## quaternary Heusler CrFeCoGa (space group F4̄3m, no. 216)
r2SCAN meta-GGA results
magnetic moment: 0.50 μB per atom
observed: saturation moment per atom = 0.5175 μB (cubic quaternary Heusler, LiMgPdSn type, 8 K, magnetisation isotherm)

## MnAl₂BO₆ (space group P2₁, no. 4)
r2SCAN+U results
magnetic moment: 0.00 μB per atom